Computed values

HISS predicts that BiTeI (P3m1) (geometry optimized at the r²SCAN+rVV10 level) has a theoretical direct band gap of 1.88 eV. Experiment gives BiTeI (P-3m1) a band gap of 0.38 eV.

DFT-r2SCAN gives CaIn6Ga2 (C2/m) an unscreened Drude plasma frequency ħω_p of 6.07 eV, a minimum Drude plasma frequency over polarization directions of 4.64 eV, a lowest plasmon excitation energy of 11.55 eV, a Q_LSP (−ε′/ε″) at 633 nm of 1.4, a total solar absorptance of an opaque surface of 17 % and a visible light transmittance of a 10 nm film of 15 %.

QSGW with the vertex gives TiCl2 (P63/mmc) a QP energy gap at the vertex-corrected QSGW level of 1.32 eV and a vertex-corrected QSGW direct band gap of 1.50 eV.

r2SCAN+rVV10 predicts that Y2SbTe (R3m) has a width of the hyperbolic region of 0.33 eV and a ⟨ε_2^inter⟩ (800–2500 nm) of 7.9.

r2SCAN+U gives Ba2YMn3O7 (Pmmm) (remark: metallic, and in good metals electrons carry most of the heat) a ratio of bulk modulus to shear modulus of 1.74, a longitudinal sound velocity of 6.04 km/s, a shear wave velocity of 3.44 km/s, a mean sound speed of 3.83 km/s, a Debye characteristic temperature of 474 K and a minimum lattice thermal conductivity κ_min of 1.2 W/(m·K).

DFT-r2SCAN predicts that BaInAmO4 (P21/c) has an EFG tensor eigenvalue V_zz for Ba of 11.4 ×10²¹ V/m², a η_Q(Ba) of 0.36, a size of the Ba NMR quadrupolar coupling C_Q of 65.2 MHz, a highest zero-field quadrupole resonance frequency of the Ba nuclei of 33.3 MHz, an EFG tensor eigenvalue V_zz for In of -4.28 ×10²¹ V/m² and a η_Q(In) of 0.86.

r2SCAN+rVV10 with HSE06 band edges predicts that Zn vacancy in CdZnTe2 (Cm) (site 2a at 0.49 0 0.49, in the growth that favours it most) has a formation energy with the Fermi level at midgap of 0.60 eV.

r2SCAN+rVV10 with HSE06 band edges predicts that F on Se's site in wurtzite MgSe (P63mc) has a (+1/0) thermodynamic transition level above the valence band edge of 2.86 eV, a (+1/0) thermodynamic transition level below the conduction band edge of 0.82 eV, a (0/-1) thermodynamic transition level above the valence band edge of 3.23 eV and a (0/-1) thermodynamic transition level below the conduction band edge of 0.46 eV.

DFT-r2SCAN gives BaZn2Si2O7 (Cmcm) (sheared by +4.5% between the [100] and [001] axes) a mean nearest-neighbour distance of 1.759 Å, a minimum first-shell distance around Zn of 1.944 Å and a first-shell Zn bond distance (max.) of 1.990 Å.

DFT-HSE06 gives KCuTe (P6_3/mmc) a theoretical energy band gap of 1.61 eV.

DFT-r2SCAN predicts that Ca4Ag2ZnGa (R-3m) has an unscreened Drude plasma frequency ħω_p of 4.56 eV, a minimum Drude plasma frequency over polarization directions of 4.44 eV, a lowest plasmon excitation energy of 7.28 eV, a Q_LSP (−ε′/ε″) at 633 nm of 1.3, a total solar absorptance of an opaque surface of 30 % and a visible light transmittance of a 10 nm film of 56 %.

DFT-HSE06 gives MnVF5·2H2O (Imma) a maximum magnitude of the atomic-sphere moment μ(Mn) of 4.30 Bohr magnetons and a maximum magnitude of the atomic-sphere moment μ(V) of 1.54 Bohr magnetons.

DFT-r2SCAN gives SrAg2GaGe (I4mm) a bulk modulus B_0 of 67 GPa.

DFT-HSE06 gives SrLaRhO4 (I4mm) a theoretical direct band gap of 2.60 eV, a theoretical band gap with SOC of 1.51 eV and a theoretical smallest direct gap including spin–orbit coupling (SOC) of 2.56 eV.

HSE12+SOC gives a (010)-oriented surface of Y2PtSi (Amm2) (4.0 Å thin film) a theoretical smallest direct gap of 0.516 eV.

r2SCAN+rVV10 shifted to the HSE06 gap gives CsRb2PbBr5 (Immm) a n_∞ of 1.80, an electronic part of the relative permittivity (ε_el) of 3.25, an index of refraction at 589 nm of 1.87, a Δn(λ → ∞) of 0.093, a birefringence (λ = 589 nm) of 0.142 and a reciprocal dispersive power of 14.

r2SCAN + SOC predicts that Mg2HfZrN4 (P2/m) has a number density of carriers of each sign without doping at 900 K of 1.7e+16 cm⁻³.

RPBE predicts that Nd2Te3 (Pnma) has a volume of 34.1 Å³ per atom. When it is measured, the volume is 31.72 Å³/atom (153 K, diffraction).

DFT-r2SCAN gives HfO2 (Pbcn) a formation energy relative to the convex hull of 42 meV per atom, a cohesive energy (E_coh) of 7.77 eV atom⁻¹, a mass density of 9.34 g/cm^3 and a DFT+SOC formation energy of -3.755 eV atom⁻¹. As measured, HfO2 (P21/c) has a formation enthalpy of -1145 kJ/mol (298 K, Barin thermochemical tables). As measured, HfO2 (phase not stated) has a cohesive energy of 7.815 eV per atom (heats of formation). As measured, HfO2 (tetragonal, P42/nmc) has a density of 10 g/cm³.

DFT-PBEsol predicts that Hf2NbVN4 (P-1) (ordered P-1 structure with 80% unlike-atom pairs) has a density of states N(E) averaged over approximately E_F ± 0.4 eV of 0.283 states/eV per atom and an energy relative to the Cm ordering of -3.463 meV per atom.

DFT-r2SCAN gives CrPd12Au3 (P4/mmm) a DOS at E_F with SOC of 1.40 per eV per atom.

r2SCAN+U+rVV10 shifted to the HSE06 gap gives HgTi2Br6 (C2/m) a theoretical absorption onset energy minus bandgap of 0.30 eV, a threshold energy for direct absorption of 10 per micrometer of 3.36 eV, a direct-transition absorption coefficient α(589 nm) of 0.30 per μm and an ideal solar cell efficiency η (thickness L = 0.5 μm, direct absorption) of 17.0 %.

DFT-r2SCAN predicts that Cu9Ta16O48 (Fmmm) has a total spin magnetization with SOC of 6.98 μB per formula unit.

DFT-r2SCAN gives ScAu6Zn8 (R-3) an E_f of -0.28 eV atom⁻¹.

rigid-ion Morse (force field) predicts that ordered Sn0.5Si0.5O2 (Cmmm) (+1% [001] uniaxial strain) has a total energy per atom referenced to zero strain of 0.946 meV per atom and a uniaxial stress (tension positive) of 2.985 GPa.

DFT-r2SCAN gives Ca5V3O12F (P-1) an EFG tensor eigenvalue V_zz for F of -2.41 ×10²¹ V/m² and a η_Q(F) of 0.02.

DFT-r2SCAN gives HfH2S (R3m) a first moment of the normalized hafnium partial phonon density of states of 144 1/cm, a first moment of the normalized hydrogen partial phonon density of states of 1113 1/cm and a first moment of the normalized sulfur partial phonon density of states of 301 1/cm.

HISS gives MoAu8 (I4/mmm) a density of states N(E) averaged over approximately E_F ± 0.2 eV of 0.291 states/eV per atom, a spin polarization near E_F of -23.24 % and a maximum local spin moment of 3.151 Bohr magnetons.

r2SCAN + SOC predicts that holes in Ba2YTaO6 (I4/m) has a thermoelectric power at 900 K and a carrier density of 1e+18 cm⁻³ of 871 uV/K, a thermoelectric power at 900 K and a carrier density of 1e+19 cm⁻³ of 672 uV/K, a thermoelectric power at 900 K and a carrier density of 1e+20 cm⁻³ of 474 uV/K and a thermoelectric power at 900 K and a carrier density of 1e+21 cm⁻³ of 276 uV/K.

r2SCAN+rVV10 predicts that a (211)-oriented surface of Li2MgGeTe4 (I-4) has an E_surf of 0.48 J/m^2.

DFT-HSE06 gives Lu10Bi2Pt2Sn7Ge3O42 (P-3m1) a theoretical energy band gap of 4.54 eV.

DFT-r2SCAN predicts that Cs4Ag3CaF12 (Im-3m) has an orbital-resolved DOS at E_F for Ag 4d (eV⁻¹ per Ag atom) of 0.50, an orbital-resolved DOS at E_F for Ca 3d (eV⁻¹ per Ca atom) of 0.010 and an orbital-resolved DOS at E_F for F 2p (eV⁻¹ per F atom) of 0.090.